Calculated properties

Task: estimate the GGA-PBEsol result for ThCr2Si2-type BaPd$_{2}$As$_{2}$ (space group No. 139).
Answer: V/N 20.6 A^3/atom

Task: estimate the GGA-PBE result for A15 Nb$_{3}$Rh.
Answer: V/N 17.2 A^3/atom
In experiments on Nb3Rh (Pm-3n), the volume is 16.73 Å³/atom (diffraction).

Task: estimate the CHGNet 0.3.0 (machine-learned potential) result for InP (+1.5% uniaxial strain along [001]).
Answer: V/N 26.5 A^3/atom
As measured, unstrained InP (F-43m) has a volume of 25.03 Å³/atom (diffraction).

Task: estimate the r2SCAN+U result for TlBa$_{2}$NiO$_{5}$ (space group No. 74).
Answer: V/N 16.4 A^3/atom

Q: What does r²SCAN give for rhombohedral GeTe (-1% biaxial strain in the (0001) plane)?
A: The V/N is 27.6 A^3/atom.
Experimentally, unstrained GeTe (Fm-3m) has a volume of 27.27 Å³/atom (diffraction).

Task: estimate the GGA-PBE result for Li$_{3}$Sb (space group No. 225) (-1.6% uniaxial strain along [110]).
Answer: V/N 17.5 A^3/atom
Experimentally, unstrained Li3Sb (Fm-3m) has a volume of 17.64 Å³/atom (diffraction).

Q: What does GGA-PBEsol give for B3 BeS (+2.4% uniaxial strain along [111])?
A: The V/N is 14.5 A^3/atom.

Task: estimate the r²SCAN result for Pd2InGa (space group P21/c).
Answer: V/N 17.2 A^3/atom

Q: What does r²SCAN give for Ca$_{3}$MgCo$_{2}$Ni$_{6}$ (space group No. 160)?
A: The V/N is 14.8 A^3/atom.

Q: What does PET-OMAD-S (machine-learned potential) give for InBNAs (space group R3m)?
A: The V/N is 14.8 A^3/atom.

Q: What does GGA-PBE give for LuF$_{3}$ (space group No. 148)?
A: The V/N is 21.1 A^3/atom.

Task: estimate the PET-OMAD-S (machine-learned potential) result for MgAg (space group R-3m).
Answer: V/N 17.7 A^3/atom
When MgAg (Pm-3m) is measured, the volume is 18.16 Å³/atom (diffraction).